Calculated properties

K₂Te (111) on MoSe₂ (0001)
functional: r²SCAN+rVV10
interfacial work of separation: 0.269 J/m²
shortest interatomic distance across the interface: 3.45 Å
interfacial dipole: -1.01 eV

YMg₄Au₂ (P4₂/mnm)
functional: DFT (r2SCAN)
formation enthalpy: -0.5 eV/atom

YMnTeO6 (C2/c)
functional: r²SCAN+U
vibrational Helmholtz free energy at 50 K: 71 meV/atom
vibrational Helmholtz free energy at 100 K: 70 meV/atom
vibrational Helmholtz free energy at 200 K: 62 meV/atom
vibrational Helmholtz free energy at 298 K: 47 meV/atom
vibrational Helmholtz free energy at 600 K: -34 meV/atom
vibrational Helmholtz free energy at 1000 K: -196 meV/atom

CuZn₂AlTe₄ (I4̄2m)
functional: r²SCAN+rVV10
formation enthalpy: -0.5 eV/atom

SnPbO₂ (Pm), 1/1 SL
functional: GLLB-SC
remark: doubtful
me*: 0.34 m₀

Heusler TiMnCo2 (Fm-3m)
functional: r²SCAN+SOC
Ti orbital moment for magnetization along the a axis: -0.012 μB
Mn orbital moment for magnetization along the a axis: 0.009 μB
Co orbital moment for magnetization along the a axis: 0.040 μB

rosiaite (PbSb₂O₆)
functional: DFT (r2SCAN)
calculated E_gap: 2.6 eV
observed: band gap = 3.54 eV (powder, UV-vis diffuse reflectance)

NaZn(SO4)F (C2/c), (100) surface, ending in O over O and NaZnSF
functional: DFT (r2SCAN)
surface energy γ: 0.3 J/m²

RbCsMgCl₄ (I4mm)
functional: r²SCAN+D3(BJ)
remark: doubtful: it includes the strain energy of another functional's geometry
formation enthalpy: -2.3 eV/atom

Rb₄H₄Te₂O₁₀·10H₂O (P1̄)
functional: DFT (r2SCAN)
energy above the convex hull: 0.0 meV/atom
cohesive energy: 3.62 eV/atom
crystal density: 2.96 g/cc
SOC-corrected formation energy: -1.205 eV/atom

Ba₃MoOSe₄ (P1̄)
functional: DFT (r2SCAN)
signed distance to the hull of all other phases (positive above): 90 meV/atom
DOS at the Fermi level: 0.07 per eV per atom

Sr₅Ge₃/SiGe (001) interface
functional: DFT (r2SCAN)
specific interfacial energy: -0.12 J/m²